DFT results

Q: What does DFT (r2SCAN) give for K3SiH7 (C2/m, no. 12)?
A: The electron DOS mass m_de is 0.71 m₀, the conduction band effective density of states N_c at 300 K is 1.5e+19 cm^-3, the gap to the next-higher conduction band is 1.08 eV, the effective mass of a hole (m*_h) is 1.1 m₀, the hole density-of-states effective mass is 1.1 m₀ and the N_v at 300 K is 2.9e+19 cm^-3.

Q: What does DFT (r2SCAN) give for ZrZn5 (111) (F-43m, no. 216)?
A: The E_surf is 0.7 J m-2.

Q: What does r2SCAN+rVV10 give for TlTmS2 (R-3m, no. 166)?
A: The phonon free energy at 50 K is 26 meV atom⁻¹, the phonon free energy at 100 K is 20 meV atom⁻¹, the phonon free energy at 200 K is -6 meV atom⁻¹, the phonon free energy at 298 K is -42 meV atom⁻¹, the phonon free energy at 600 K is -196 meV atom⁻¹ and the phonon free energy at 1000 K is -460 meV atom⁻¹.

Q: What does DFT (PBEsol) give for VRu2Mg (Fm-3m, no. 225) (under an applied pressure of 10 GPa) (remark: without LO-TO splitting)?
A: The maximum zone-center phonon frequency (no LO-TO splitting) is 388 cm⁻¹.

Q: What does r2SCAN+rVV10 give for the Sb(0001)/1L-TiS3 junction?
A: The energy per unit area to separate the interface into unrelaxed slabs is 0.318 J m-2, the interface distance d is 3.341 Å, the contact work function is 4.185 eV and the vacuum level shift on adding the 2D layer is 0.807 eV.

Task: estimate the BEEF-vdW result for TaSe2 (tantalum diselenide) (R3m, no. 160) (under an applied pressure of 6 GPa).
Answer: atomic volume 21 Å^3/atom
When TaSe2 (P63/mmc) at ambient pressure is measured, the volume is 21.67 Å³/atom (diffraction).

Task: estimate the vdW-DF-cx result for Re2SeS3 (P-1, no. 2).
Answer: atomic volume 19 Å^3/atom

Task: estimate the r2SCAN0 result for Na2LaYSe4 (P2/m).
Answer: computed electronic band gap 3.8 eV

Q: What does hybrid DFT (HSE06) give for MgTa2(P2O7)3 (P21/c, no. 14)?
A: The computed minimum direct band gap is 5.36 eV, the computed fundamental gap including spin–orbit effects is 5.22 eV and the computed minimum vertical band gap in the presence of SOC is 5.27 eV.

Q: What does MS2 give for MoIr (P4/mmm, no. 123)?
A: The average DOS within approximately ±0.2 eV of the Fermi level is 0.498 states/eV per atom and the average v_F is 7.444 10⁵ m/s.

Q: What does r2SCAN+rVV10 give for NbHSeS (R3m, no. 160)?
A: The electron DOS mass m_de is 2.2 m₀, the conduction band effective density of states N_c at 300 K is 8.2e+19 cm^-3, the gap to the next-higher conduction band is 0.74 eV, the effective mass of a hole (m*_h) is 0.86 m₀, the hole density-of-states effective mass is 2.7 m₀ and the N_v at 300 K is 1.1e+20 cm^-3.

Task: estimate the r2SCAN+rVV10 result for SrAcGaS4 (P21/m, no. 11).
Answer: principal EFG component V_zz at the Sr site -2.99 ×10²¹ V/m², EFG asymmetry parameter η at the Sr site 0.17, unsigned quadrupole coupling constant (QCC) of Sr 22.0 MHz, highest ν_NQR(Sr) 3.66 MHz, principal EFG component V_zz at the Ga site -1.93 ×10²¹ V/m² and EFG asymmetry parameter η at the Ga site 0.98

Task: estimate the DFT (r2SCAN) result for Zr32C31 (Pm-3m, no. 221).
Answer: modulus of rigidity 169 GPa, Young's modulus E 404 GPa, Poisson's ratio (μ) 0.20, density 6.53 g/cc, bulk modulus B 224 GPa and universal elastic anisotropy (A_U) 0.01

Q: What does DFT (r2SCAN) give for ScZr2Zn (Cm)?
A: The Sc 3d PDOS at E_F (states/eV/Sc atom) is 0.69, the Zr 4d PDOS at E_F (states/eV/Zr atom) is 0.94 and the Zn 3d PDOS at E_F (states/eV/Zn atom) is 0.012.

Task: estimate the DFT (r2SCAN) result for K3PH6 (Cmc21, no. 36).
Answer: average electron effective mass 1.10 m₀

Task: estimate the DFT (r2SCAN) result for CaY2Au4In (R-3m, no. 166).
Answer: spectral reflectance R(λ) at 450 nm 51 %, spectral reflectance R(λ) at 550 nm 59 %, spectral reflectance R(λ) at 633 nm 62 % and spectral reflectance R(λ) at 650 nm 63 %

Q: What does Ziman's formula (on r2SCAN's electron-phonon coupling, with PBEsol's spin-orbit correction) give for Sc2HfN3 (P-3m1)?
A: The phonon-limited TCR at 300 K (r2SCAN, including any SOC correction) is 0.491 % per K.

Q: What does r2SCAN+rVV10 give for C2H12F6N2Si (C2/c)?
A: The E_above_hull is 51 meV atom⁻¹, the cohesive energy is 4.06 eV/atom and the density is 1.69 g/cc.

Task: estimate the r2SCAN+U result for Li4CoGeO6 (C2).
Answer: N_v at 300 K 1.3e+20 cm^-3, separation of the two highest valence bands in the VBM spin channel 0.25 eV and ΔE to VB top of opposite spin 0.14 eV

Task: estimate the DFT (r2SCAN) result for diffusion of interstitial W in bixbyite scandium(III) oxide (Ia-3, no. 206) (q = +2, unpaired electrons: 2).
Answer: migration barrier for 3D percolation 2.66 eV

Q: What does r2SCAN with HSE06 band edges give for Li on Ca's site in Ba2CaC6O6N6 (R-3) (remark: further charges may be stable)?
A: The 0–0 transition energy for electron capture starting from charge state 0 is 4.88 eV, the relaxation energy for electron capture in charge state 0 is 1.14 eV, the mean energy of the phonons coupled to electron capture by a center of charge 0 is 114 meV, the classical barrier for nonradiative electron capture in the 0 charge state is 3.04 eV, the PL peak position for radiative electron capture by the 0 charge state is 3.73 eV and the emission bandwidth at 300 K for electron capture by a center of charge 0 is 0.86 eV.

Task: estimate the DFT (r2SCAN) result for CaCu3Zn2 (Cmcm, no. 63).
Answer: Re(ε) at 633 nm -16 and ε″(633 nm) 14

Task: estimate the r2SCAN+rVV10 result for a neutral Ag vacancy in Ca3Ag2Sn2P4 (P-3m1) (Ag-rich).
Answer: defect formation enthalpy ΔH_f -0.1 eV

Q: What does r2SCAN with HSE06 band edges give for a native O interstitial in alpha-dibismuth trimolybdenum dodecaoxide (in the growth environment that most promotes this defect) (remark: further charges may be stable)?
A: The formation energy E_f of the defect with charge +2 for a Fermi level at the top of the valence band is 0.26 eV, the formation energy E_f of the defect with charge +1 for a Fermi level at the top of the valence band is 1.30 eV, the formation energy E_f of the defect with charge 0 for a Fermi level at the top of the valence band is 2.38 eV, the formation energy E_f of the defect with charge -1 for a Fermi level at the top of the valence band is 4.43 eV and the formation energy E_f of the defect with charge -2 for a Fermi level at the top of the valence band is 6.18 eV.

Task: estimate the r2SCAN+U shifted to the HSE06 gap result for MgCrSi2O6 (P21/c, no. 14).
Answer: long-wavelength index of refraction 1.69, electronic dielectric constant 2.86, refractive index at 589 nm 1.71, optical anisotropy Δn in the long-wavelength limit 0.011, birefringence at a wavelength of 589 nm 0.012 and V-number 47

Task: estimate the DFT (LDA) result for Si4C3Ge (I-42m, no. 121) (+0.8% strain applied along the [001] axis).
Answer: computed electronic band gap 0.0 eV

Task: estimate the DFT (r2SCAN) result for Se incorporated on the Te sublattice (site 5 of 7) in Cd4Hg3Te7 (C2, no. 5) (on 1 of 14 sublattice sites).
Answer: energy of substitution -0.3 eV

Q: What does DFT (r2SCAN) give for YbNbF7 (P21/m, no. 11)?
A: The average Bader charge of Yb is 2.13 e, the average Bader charge of Nb is 2.94 e and the average Bader charge of F is -0.73 e.

Q: What does r2SCAN+rVV10 with HSE06 band edges give for Fm-3m CaF2(111) on P42/mnm SnO2(100)?
A: The barrier height for holes going from the film to the substrate is -1.76 eV and the barrier height for electrons going from the substrate to the film is 4.88 eV.

Task: estimate the DFT (r2SCAN) result for ScHf4NbTc2O (P4/mmm, no. 123).
Answer: formation energy from the elements -0.9 eV/atom

Task: estimate the r2SCAN+rVV10 result for Y2Ru (I4/mmm, no. 139).
Answer: formation energy from the elements -0.3 eV/atom

Q: What does r2SCAN+U give for Pb2MnReO6 (C2/m)?
A: The number of electrons in occupied 5d states per Re atom is 4.1, the mean energy of the filled rhenium 5d states measured from the Fermi level is -6.09 eV, the number of electrons in occupied 2p states per O atom is 4.9 and the mean energy of the filled oxygen 2p states measured from the Fermi level is -4.77 eV.